Calculated properties

alpha-NaAlO2 (R-3m) was studied in r2SCAN, where its shear elastic modulus equals 107.2 GPa and its Young's modulus (Y) equals 260 GPa.

Within r²SCAN+U, Sm3FeO6 (Cmc2_1, #36) is found to have a shear elastic modulus of 60 GPa and a Young's modulus (Y) of 157 GPa.

Within r2SCAN, ScVO4 (scandium vanadate) (Cmcm, #63) is found to have a shear elastic modulus of 50 GPa and a Young's modulus (Y) of 128 GPa.

Within r2SCAN, LuZnIn (P63mc) is found to have a shear elastic modulus of 56 GPa and a Young's modulus (Y) of 135 GPa.

Within r2SCAN, GdNiAl (P-62m, #189) is found to have a shear elastic modulus of 39 GPa and a Young's modulus (Y) of 102 GPa.

PbMgGe2O6 (P-3, #147) was studied in r²SCAN+rVV10, where its shear elastic modulus equals 45 GPa and its Young's modulus (Y) equals 109 GPa.

TaRu3 (Fm-3m, #225) was studied in r2SCAN, where its shear elastic modulus equals 88 GPa and its Young's modulus (Y) equals 235 GPa.

high-temperature LaIr2Si2 was studied in PBE, where its shear elastic modulus equals 63.5 GPa and its Young's modulus (Y) equals 169 GPa.

Within r2SCAN, Eu3BN3 (P4/mmm, #123) is found to have a shear elastic modulus of 45 GPa and a Young's modulus (Y) of 115 GPa.

Within r2SCAN, CaPtRh2O6 (Cmcm, #63) is found to have a shear elastic modulus of 46.5 GPa and a Young's modulus (Y) of 122 GPa.

Mg4SiN4 (P-43m) was studied in r2SCAN, where its shear elastic modulus equals 108 GPa and its Young's modulus (Y) equals 261 GPa.

MoN (molybdenum mononitride) (P6_3/mmc, #194) was studied in r2SCAN, where its shear elastic modulus equals 189.8 GPa and its Young's modulus (Y) equals 486 GPa. When MoN (P63mc) is measured, the shear modulus is 190 GPa (ultrasonic sound velocities).

Within r2SCAN, LiCuO2 (C2/m, #12) is found to have a shear elastic modulus of 49 GPa and a Young's modulus (Y) of 124 GPa.

Within r2SCAN, Pt4B3 (R3m, #160) is found to have a shear elastic modulus of 55 GPa and a Young's modulus (Y) of 153 GPa.

ordered CdSe0.5S0.5 (Pmc2_1, #26) was studied in r2SCAN, where its shear elastic modulus equals 16 GPa and its Young's modulus (Y) equals 43 GPa.

Within PBE, CeCo2Be2 (I4/mmm, #139) is found to have a shear elastic modulus of 27 GPa and a Young's modulus (Y) of 74 GPa.

Within r²SCAN+rVV10, Cd2GeS4 (I-42m) is found to have a shear elastic modulus of 13.7 GPa and a Young's modulus (Y) of 36.5 GPa.

Within r²SCAN+rVV10, Cd2HfF8 (I-42m, #121) is found to have a shear elastic modulus of 30 GPa and a Young's modulus (Y) of 84 GPa.

Within r2SCAN, Pt8In2Al (P4/mmm, #123) is found to have a shear elastic modulus of 61 GPa and a Young's modulus (Y) of 166 GPa.

Within r²SCAN+rVV10, TlAgCdSe2 (Pnma, #62) is found to have a shear elastic modulus of 13 GPa and a Young's modulus (Y) of 35 GPa.

Within r²SCAN+rVV10, LaCuGa (Pnma) is found to have a shear elastic modulus of 33 GPa and a Young's modulus (Y) of 84 GPa.

Within PBE, ScPtIn (P-62m) is found to have a shear elastic modulus of 33.1 GPa and a Young's modulus (Y) of 90 GPa.

Li2AuAs (F-43m, #216) was studied in r2SCAN, where its shear elastic modulus equals 26 GPa and its Young's modulus (Y) equals 68 GPa.

Within r²SCAN+rVV10, LiBeN (Pnma, #62) is found to have a shear elastic modulus of 72 GPa and a Young's modulus (Y) of 175 GPa.